Experimental results

compound	volume of the conventional unit cell (experimental)
ZrGeTe (tetragonal ZrSiS-type (PbFCl-type), P4/nmm, Z = 2, single crystal, 300 K, single-crystal X-ray diffraction)	128.3 Å³, or 21.38 Å³ per atom